DFT results

We ran r2SCAN on Pt6Cu3Al [P2_1/m, No. 11] and found that its DOS at the Fermi level (SOC included) is 0.58 per eV per atom and its cohesive energy including spin-orbit coupling is 4.96 eV per atom.
When TiPt6Zn5 [C2/m, No. 12] is calculated with r2SCAN, the titanium 3d occupation number per atom is 2.9, the mean energy of the filled titanium 3d states measured from the Fermi level is -3.15 eV, the platinum 5d occupation number per atom is 9.2, the mean energy of the filled platinum 5d states measured from the Fermi level is -3.79 eV, the zinc 3d occupation number per atom is 10 and the mean energy of the filled zinc 3d states measured from the Fermi level is -7.63 eV.
When CdBeTe2 [I-42d, No. 122] is calculated with r²SCAN+rVV10 and r²SCAN, the largest longitudinal piezoelectric stress constant is 0.03 C/m2, the largest longitudinal piezoelectric charge coefficient is 0.4 pC/N, the max. shear d coefficient is 1.4 pC/N, the hydrostatic charge coefficient dh (absolute value) is 0.0 pC/N, the longitudinal g_max is 4.6 mV m/N and the largest squared thickness coupling factor is 0.0 %.
When NaLi2CaAlSiN4 [Pc, No. 7] is calculated with an estimate of Ce³⁺'s light (PBEsol ΔSCF and a learned potential's force constants, scaled to measurement), the estimated Ce³⁺ 5d→4f emission energy is 2.05 eV.
We ran HSE06 + spin-orbit coupling on electrons in the conduction band of SrNiO3 [P6_3mc, No. 186] and found that its Seebeck coefficient S at T = 300 K and doping concentration 1e+18 cm⁻³ is -704 μV K⁻¹, its Seebeck coefficient S at T = 300 K and doping concentration 1e+19 cm⁻³ is -506 μV K⁻¹, its Seebeck coefficient S at T = 300 K and doping concentration 1e+20 cm⁻³ is -310 μV K⁻¹ and its Seebeck coefficient S at T = 300 K and doping concentration 1e+21 cm⁻³ is -132 μV K⁻¹.
When BaTb2PdO5 [P4/mbm, No. 127] is calculated with r2SCAN, the zz component of the Ba electric-field-gradient tensor in its principal axis system is -8.09 ×10²¹ V/m², the asymmetry parameter η of the Ba EFG tensor is 0.00, the absolute value of the nuclear quadrupole coupling constant of barium is 46.2 MHz and the highest nuclear quadrupole resonance frequency of barium is 23.1 MHz.
We ran HSE06 on the point defect V_Mg in MgZnO2 [P3m1, No. 156] and found that its transition level (-/2+) above Ev is 0.63 eV, its transition level (-/2+) below Ec is 2.91 eV, its double acceptor level (2-/-) above Ev is 1.66 eV and its double acceptor level (2-/-) below Ec is 1.88 eV.
When Fe3MoO6 [R-3, No. 148] is calculated with r²SCAN+U, the formation enthalpy is -1.75 eV per atom.
We ran r2SCAN on NbMnRuRh [F-43m, No. 216] and found that its rhodium 4d occupation number per atom is 8.3 and its mean energy of the filled rhodium 4d states measured from the Fermi level is -3.48 eV.
We ran r2SCAN on SrMgPd4Sb2 [R-3m, No. 166] and found that its shear modulus μ is 26.0 GPa, its elastic modulus is 70.1 GPa, its lateral contraction ratio ν is 0.35, its volumetric mass density is 7.98 g cm⁻³, its B is 71.8 GPa and its A^U is 0.63.
When Bi2CoSnO6 [P2_1/c, No. 14] is calculated with HSE06+D3, the theoretical Eg (direct) is 3.57 eV and the volumetric mass density is 8.89 g cm⁻³.
When CaPd3Ge [P4mm, No. 99] is calculated with r2SCAN, the Ca 3d contribution to N(EF) in states per eV per Ca atom is 0.13, the Pd 4d contribution to N(EF) in states per eV per Pd atom is 0.13, the Ge 4s contribution to N(EF) in states per eV per Ge atom is 0.033 and the Ge 4p contribution to N(EF) in states per eV per Ge atom is 0.31.
When a (0 0 1) slab of FeAs4 [C2/m, No. 12] (slab thickness = 9.3 Å) is calculated with rev-vdW-DF2, the electronic density of states near the Fermi level (within about 0.2 eV) is 0.562 states/eV per atom.
When the (131) surface of NaAu2Tl [Cmcm] is calculated with r2SCAN (remark: perhaps lowered by a distortion), the specific surface energy is 0.35 J/m^2.
We ran r2SCAN on a (0001) slab of Ni2Rh7 [P-31m, No. 162] and found that its work function Φ is 5.07 eV.
We ran HSE06 on the Sn_Ga-F_O complex in InGaZnO4 [P2/m, No. 10] (ordered arrangement of the alloy atoms) and found that its net spin moment at charge +2 is 0 μB and its net spin moment at charge 0 is 0 μB.